Simulation summary

crystal; space group; system; method; calculated lowest direct band-gap energy E_dir [eV]; experimental value
PbBPO5; P3121; -; hybrid DFT (HSE06); 6.147; -
ordered W0.75Mo0.25O3; Cm, No. 8; -; rSCAN; 1.307; -
ScVO4; P2/c; (010) surface, 5.2 Å film; hybrid DFT (HSE06); 4.519; bulk ScVO4 (I41/amd): optical gap = 3.49 eV (77 K, lowest band of the luminescence excitation spectrum)
beta-O3W; Pbcn, No. 60; -; hybrid DFT (HSE06); 2.840; O3W (P21/c): smallest direct gap = 3.5 eV (direct optical gap, photoelectrochemical)
MgSe; P42/mnm; +1.6% biaxial strain in the (100) plane, other dimensions held; evGW@r2SCAN; 4.757; unstrained MgSe (zinc blende, F-43m): band gap = 4.05 eV (300 K)
As3Ba(0 0 1); P21/c, No. 14; 8.5 Å slab; DFT-PBEsol; 0.563; -
LuNaO2; P63/mmc, No. 194; -; hybrid DFT (HSE06); 5.310; -
C5H5Cl3Ti; P21/m, No. 11; at 1 GPa; DD-RSH-CAM; 5.456; -